Calculated properties

At the r²SCAN level, MgFe2Al9 in P6/mmm shows a net spin moment of 0.00 μ_B/atom.
According to r2SCAN+rVV10, CsNaVTe3 in Cmcm has a net spin moment of 0.00 μ_B/atom.
At the r²SCAN level, Ba3ScAl2O8 in C2/m shows a net spin moment of 0.07 μ_B/atom.
At the PBEsol level, Li4RuO4 in I4/m shows a net spin moment of 0.32 μ_B/atom.
At the HSE06 level, WNi7 in Fm-3m, #225 (uniaxial strain ∥ [111]: +2.4%) (remark: doubtful) shows a net spin moment of 0.15 μ_B/atom.
According to r2SCAN+rVV10, Cs2CuPuBr6 in C2/m, #12 has a net spin moment of 0.50 μ_B/atom.
According to PBEsol, CuCrS2 in R3m, #160 has a net spin moment of 0.75 μ_B/atom.
At the r2SCAN+U level, Ag3MnF8 in C222, #21 shows a net spin moment of 0.17 μ_B/atom.
According to r2SCAN+U, Sr2MnTaO6 in I4/mmm, #139 has a net spin moment of 0.00 μ_B/atom.
At the r²SCAN level, CrFeCoSi in F-43m, #216 shows a net spin moment of 0.75 μ_B/atom. As measured, CrFeCoSi (alloy, Fm-3m) has a saturation moment per atom of 0.705 μB (saturation magnetization).
At the OFR2 level, Fe11Si5 in Pm-3m shows a net spin moment of 0.77 μ_B/atom.
According to r²SCAN, Mg2Co2AgZn5 in P4/mbm has a net spin moment of 0.00 μ_B/atom.
At the optB88-vdW level, Sc6Co3In2Ga in Cmmm, #65 shows a net spin moment of 0.14 μ_B/atom.
According to r2SCAN+U, K2Na2NbW3O12 in Pmm2, #25 has a net spin moment of 0.00 μ_B/atom.
At the r2SCAN+U level, cubic Sc2O3 in Ia-3, #206 shows a net spin moment of 0.00 μ_B/atom.
According to HSE06, LiSrAs in Pnma, #62 has a net spin moment of 0.00 μ_B/atom.
At the r2SCAN+rVV10 level, LiPuBr3 in P21/m, #11 shows a net spin moment of 1.20 μ_B/atom.
According to r²SCAN, VNiIr2 in P4/mmm, #123 has a net spin moment of 0.09 μ_B/atom.
According to r2SCAN+rVV10, BiPtO4 in R-3, #148 (remark: the magnetic order is undecided) has a net spin moment of 0.01 μ_B/atom.
According to vdW-DF-C09, MnIr2Co in P4/mmm, #123 has a net spin moment of 0.47 μ_B/atom.
According to r²SCAN, NaCd2AlO4 in Pmn21, #31 has a net spin moment of 0.00 μ_B/atom.
According to r2SCAN+U, KMn6(P3O10)(P2O7)2 in P21/m, #11 has a net spin moment of 0.00 μ_B/atom.
According to r2SCAN+U, Mn6O5F7 in C2, #5 has a net spin moment of 0.00 μ_B/atom.
At the r²SCAN level, Sc2V3Ge4 in Pnma shows a net spin moment of 0.00 μ_B/atom.
At the r²SCAN level, ordered Sn0.375Ge0.625 in P21/m, #11 shows a net spin moment of 0.00 μ_B/atom.
At the r²SCAN level, Cu5Cl7 in P-1, #2 shows a net spin moment of 0.17 μ_B/atom.
According to r²SCAN, CuNiO2 in R-3m, #166 has a net spin moment of 0.25 μ_B/atom.
According to r²SCAN, CoAsS in Pmn21 has a net spin moment of 0.00 μ_B/atom.
At the r²SCAN level, Al4Pu4O11 in Pm, #6 shows a net spin moment of 0.00 μ_B/atom.
At the r²SCAN level, Sr5ZnNb36O96 in Pm, #6 shows a net spin moment of 0.00 μ_B/atom.
According to r²SCAN, U3Ni4Si4 in Immm, #71 has a net spin moment of 0.00 μ_B/atom.
At the r²SCAN level, Eu3B2S6 in C2/c, #15 shows a net spin moment of 1.91 μ_B/atom.